r2SCAN gives trigonal Pb3SSeTe in P3m1 a calculated smallest direct gap of 1.468 eV.
PBEsol0 predicts that Ruddlesden-Popper barium orthostannate in I4/mmm (+1.5% shear strain between [001] and [100]) has a calculated smallest direct gap of 5.740 eV, an E_strain of 0.515 meV/atom and a shear component of the stress tensor of 0.693 GPa.
PBEsol predicts that monoclinic GaAl3O6 in Pc has a calculated smallest direct gap of 4.427 eV. Experiment gives GaAl3O6 (alloy, R-3c) a band gap of 7.88 eV (film, XPS energy-loss onset).
DSH predicts that rhombohedral LaCsTe2 in R3m (-1.2% uniaxial strain along [11-20]) has a calculated smallest direct gap of 3.266 eV.
LDA predicts that C26H10F4S4 in P21/c has a calculated smallest direct gap of 2.060 eV.
r²SCAN+D3(BJ)-ATM gives monoclinic Sn3Ba2O8 in C2/m (+0.75% biaxial strain in the (001) plane) a calculated smallest direct gap of 3.377 eV.
SCAN gives K2TlCl3 in Immm (+0.5% biaxial strain in the (100) plane) a calculated smallest direct gap of 4.367 eV.
r²SCAN+D3(BJ)-ATM gives LiSnBr3 in P21/m a calculated smallest direct gap of 2.995 eV.
MS0 gives cubic SnMg6O8 in Fm-3m a calculated smallest direct gap of 4.511 eV.
evGW0@r²SCAN gives monoclinic gold(III) chloride (AuCl3) in P21/c a calculated smallest direct gap of 3.658 eV and a median optical transition energy E_med of 8.457 eV.
r2SCAN predicts that scheelite-type zirconium germanate (+4.5% biaxial strain in the (001) plane, other dimensions held) has a calculated smallest direct gap of 3.935 eV.
evGW@r²SCAN gives monoclinic C2H12F6N6Ti in C2/m a calculated smallest direct gap of 8.789 eV.